DFT results

Task: estimate the r²SCAN with its own U and V result for bunsenite (NiO) (structure from r2SCAN with a Hubbard U correction).
Answer: Ni spin moment 1.73 Bohr magnetons
Experiment gives NiO (Fm-3m) an ordered moment of 2.2 μB (for Ni, 300 K, magnetic X-ray scattering).